Simulation summary

Compound	Symmetry	Case	experimental value	Theory	Remark	Result
Gd₂SiS	R3̄m	-	-	PBE	-	formation energy per atom -1.38 eV/atom
NaPtP	P2₁3	-	-	r²SCAN	-	ρ(300 K) 46.8 μΩ-cm
hexagonal lithium zinc antimonide	P6₃mc	-	density = 5.222 g/cm³ (GaGeLi type)	r²SCAN	-	volumetric mass density 5.31 g cm⁻³; cohesive energy 2.32 eV/atom
LiCuO₂	R3̄m	-	-	r²SCAN	-	volumetric mass density 4.97 g cm⁻³; cohesive energy 4.05 eV/atom
ordered In₀.₅Ga₀.₅Sb	P3m1	-	In0.5Ga0.5Sb (alloy, F-43m): band gap = 0.34 eV	r2SCANh	-	calculated E_gap 0.18 eV
BaHg₂In₆	P4/mmm	-	-	PBEsol	-	volumetric mass density 8.35 g cm⁻³; DOS at the Fermi level 0.53 per eV per atom
RbZn4P3	P4/mmm	-	volume = 20.74 Å³/atom (200 K, diffraction)	PBE	-	volume 21.2 A^3/atom
KSrSb	P6̄2m	-	-	r²SCAN	-	volumetric mass density 3.49 g cm⁻³; energy above the convex hull of competing phases 77 meV/atom; cohesive energy 2.65 eV/atom
Pb₅PtS₄	R3̄m	NSP calculation	-	r²SCAN	-	formation energy per atom -0.51 eV/atom
TlCuMn₂Se₃	Cmme	-	-	r²SCAN	-	formation energy per atom -0.62 eV/atom
MgTi2Rh2Sn2	I-42d	gap: G0W0, wavelength: 589, thickness: 30	-	an independent-particle absorption spectrum (r2SCAN, shifted to G0W0's gap)	-	calculated offset of the absorption edge above Eg 0.27 eV; optical constant n at 589 nm 5.53; optical anisotropy Δn (589 nm) 0.160
HgZrV2O8	I-4	temperature: 300	-	Boltzmann equation in PBEsol	-	directionally averaged phonon thermal conductivity at 300 K calculated with PBEsol 2.78 W/m-K
ordered Sn₀.₅Si₀.₅O₂	Imm2	under an applied pressure of 7.5 GPa	-	HSE06	-	calculated Eg (direct) 4.825 eV
Fe₂Pd₄GaSb	R3̄m	-	-	r²SCAN	-	volume 15.2 A^3/atom
Ag3AsS3	R3c	-3.6% biaxial strain in the (0001) plane, other dimensions held	-	PBE	doubtful	electron effective mass 0.38 mₑ
La₂(CN₂)NI	Cmmm	-	-	HSE06	-	calculated smallest valence-to-conduction band separation at the same k-point 3.12 eV
SrHBr	P4/nmm	-	-	r2SCAN+rVV10	-	pressure derivative of the average refractive index (dn/dP) 13.32 10⁻³ per GPa; maximum stress-optic constant C 3.05 per TPa; highest AO figure of merit for longitudinal acoustic waves 10 10⁻¹⁵ s³/kg; max. Brillouin FOM (n⁷p²/ρv) 156.5 10⁻⁹ m² s/kg
Th2FeP2	P63/mmc	-	-	r2SCAN+rVV10	-	volumetric mass density 9.20 g cm⁻³; cohesive energy 6.16 eV/atom; DOS at the Fermi level 0.52 per eV per atom
LuAl₂Si₂	P3̄m1	-	-	r²SCAN	-	formation energy per atom -0.35 eV/atom
Li₂Ge₂O₅ (lithium digermanate)	Ccc2	-	-	r2SCAN+rVV10	-	volumetric mass density 3.57 g cm⁻³; energy above the convex hull of competing phases 60 meV/atom; cohesive energy 4.88 eV/atom
Ba₂Bi	I4/mmm	-	-	r2SCAN+rVV10	-	total solar absorptance of a smooth, flat surface 66 %; −ε1/ε2 at 800 nm 0.00
kagome iron monostannide	P6/mmm	-	-	r²SCAN	-	formation energy per atom 0.07 eV/atom
MgCd(SCN)4	Pc	-	-	r²SCAN	-	volume 25.3 A^3/atom
Sc₂InN₃	I4/mmm	uniaxial strain ∥ [001]: +1.2%	-	PBEsol on HSE06 bands + spin-orbit coupling	doubtful	isotropically averaged hole mobility (T = 300 K) 152.8 cm² V⁻¹ s⁻¹; average μh normal to the stress axis at 300 K 228.7 cm² V⁻¹ s⁻¹